When ReC2O2I2 (R-3) is calculated with r2SCAN+rVV10, the bulk/shear modulus ratio is 1.71, the P-wave velocity VP is 1.90 km/s, the transverse acoustic velocity is 1.09 km/s, the average sound speed v_avg is 1.21 km/s, the characteristic Debye temperature Θ is 125 K and the glass limit of κ_lat is 0.27 W/(m K).

We ran DFT-HSE06 on the (101) surface of chalcopyrite ZnSnN2 (terminated by half a plane of N over Zn, N and Sn, from the bulk band edges) and found that its CBM depth below vacuum is 5.17 eV.

We ran r2SCAN with HSE06 band edges on Tl on Pb's site in Pb3ZrTi2O9 (Cm) (site 2a at 0.33 0 0.33, in the growth that favours it most) (remark: further charges may be stable) and found that its formation energy E_f of the defect with charge +1 for a Fermi level at the top of the valence band is 0.50 eV and its formation energy E_f of the defect with charge -1 for a Fermi level at the top of the valence band is 1.65 eV.

When CdS/MgS0.3125Se0.6875 on InP(001) is calculated with HSE06 + SOC, the conduction band offset (MgS0.3125Se0.6875 relative to CdS) is 1.272 eV, the valence band offset (CdS relative to MgS0.3125Se0.6875) is 0.290 eV, the computed band gap of CdS is 2.092 eV and the computed band gap of MgS0.3125Se0.6875 is 3.653 eV.

When MgAu6Ge (P4/mmm) is calculated with DFT-r2SCAN, the D(EF) with spin-orbit interaction is 0.35 per eV per atom.

When non-crystalline HfO2-GeO2-Ta2O5 (molar ratio 65.2:24.3:10.5) is calculated with r2SCAN+rVV10 (remark: a learned potential made the glass; this method failed its lab check; its conductivities tend to be low), the κAF at 600 K is 0.881 W/(m K).

We ran DFT-PBEsol on Cd3ZnS3Te (Pm) (under biaxial strain of +1% in the (010) plane) and found that its lowest Γ-point phonon frequency excluding acoustic modes (imaginary reported as negative) is 42.06 1/cm.

When the Nb-P pair (Nb_Mo–P_S) in 2H-MoS2 is calculated with DFT-HSE06, the binding energy Eb (EF at midgap, positive means attraction) is -0.74 eV and the binding energy Eb (EF at the CBM, positive means attraction) is -0.74 eV.

We ran DFT-r2SCAN on Mg15In (P-6m2) and found that its unscreened Drude plasma energy is 5.99 eV, its lowest plasmon energy is 11.01 eV, its Q_LSP (−ε′/ε″) at 633 nm is 3.1, its solar absorptance αs (opaque) is 11 %, its daylight transmission at 10 nm thickness is 22 % and its spectral width of the hyperbolic regime is 0.00 eV.

Measurements on ZnGa2O4 (Fd-3m) find a thermal conductivity of 19.46 W/(m K) (polycrystal, 295 K). When spinel ZnGa2O4 is calculated with Boltzmann equation in r2SCAN, the proportion of κL due to wave-like phonon tunnelling at 300 K (Boltzmann equation, r2SCAN) is 3.30 %, the highest-to-lowest directional ratio of lattice thermal conductivity κl at 300 K obtained by solving the BTE with r2SCAN force constants is 1.00, the minimum over directions of the r2SCAN lattice thermal conductivity (LTC) at 300 K is 23.7 W/(m K), the mean relative phonon linewidth at 300 K (BTE, r2SCAN) is 1.54 % and the orientation-averaged phonon thermal conductivity at 300 K from r²SCAN Boltzmann transport calculations is 23.68 W/(m K).

We ran DFT-r2SCAN on Ni3Pt4Sb (I4/mmm) and found that its mean interband ε″ (800–2500 nm) is 48.

We ran DFT-PBEsol on LiVS3 (Cm) (remark: doubtful) and found that its ⟨ε∞⟩ is 7.270 and its polarization-averaged long-wavelength refractive index is 2.696.

We ran r2SCAN+rVV10 on C6H16Cl4N2O4Pd (P-1) and found that its energy above hull (E_hull) is 107 meV/atom, its cohesive energy of the solid is 4.07 eV per atom and its density is 1.98 g/cm³.

When the (100) surface of CuAu-ordered Ga2AsP (terminated by GaP over GaAs, from the bulk band edges) is calculated with DFT-r2SCAN, the CBM depth below vacuum is 3.74 eV.

When Sc2O2Se (Fddd) is calculated with DFT-r2SCAN, the formation energy from the elements is -3.18 eV per atom.

We ran DFT-r2SCAN on CoPtGa2 (P4/mmm) and found that its formation energy from the elements is -0.35 eV per atom.